Computed values

Na3Ag3MnCl8 (R-3m, No. 166) was studied in r2SCAN+U shifted to the HSE06 gap, where its static index of refraction (electronic only) equals 1.76, its optical dielectric constant equals 3.11, its index of refraction at 589 nm equals 1.79, its Δn(λ → ∞) equals 0.019, its optical birefringence at 589 nm equals 0.021 and its Abbe number equals 40.

The Cs self-interstitial in CsSbPo2 (P21/c, No. 14) (at the chemical potential limit most favorable to the defect) was studied in r2SCAN+rVV10 with HSE06 band edges, where its formation energy (charge +1, Fermi level at VBM) equals 0.69 eV, its formation energy (charge 0, Fermi level at VBM) equals 1.43 eV and its formation energy (charge -1, Fermi level at VBM) equals 2.41 eV.

Fm-3m HfO2 (111) covered by P42/nmc ZrO2 (101) was studied in r2SCAN+rVV10 with HSE06 band edges, where its valence band step from HfO2 to ZrO2 equals -0.691 eV and its conduction band step from HfO2 to ZrO2 equals -0.431 eV.

As measured, LaBiOS2 (P4/nmm) has a band gap of 1.1 eV (layered BiS2-type, ceramic, 300 K, ultraviolet photoemission). tetragonal LaBiOS2 was studied in HSE06+D3, where its calculated E_g^dir equals 1.17 eV, its calculated E_g^SOC equals 0.61 eV, its ρ_calc equals 6.51 g cm⁻³ and its E_compound − E_competing phases equals 9 meV/atom.

Within PBEsol, ZrFe4Au (F-43m, No. 216) is found to have a largest local magnetic moment (spin contribution) of 1.987 μ_B, a polycrystalline transverse sound velocity of 2.998 km s⁻¹ and a θ_D^el of 419.9 K.

the (01-12) Ge3Te2Se surface (P3m1, No. 156) was studied in r2SCAN+rVV10, where its specific surface energy equals 0.35 J m-2.

Within r2SCAN, BaCa3Al8 (R3m, No. 160) (remark: metallic, and in good metals electrons carry most of the heat) is found to have a B/G of 1.44, a compressional wave velocity of 5.98 km s⁻¹, a shear sound velocity of 3.59 km s⁻¹, a Debye velocity of 3.97 km s⁻¹, a Θ_D of 420 K and a minimal lattice thermal conductivity (k_min) of 0.92 W/(m·K).

Within r2SCAN, Sc3Pd (Cmcm, No. 63) (remark: the magnetic order is undecided) is found to have a largest atom-resolved magnetic moment of 0.30 μ_B, a net magnetization of 0.21 T, a magnitude of the spin polarisation P at the Fermi energy of 32 % and an E(lowest non-FM order) − E(FM) of 3.7 meV per magnetic atom.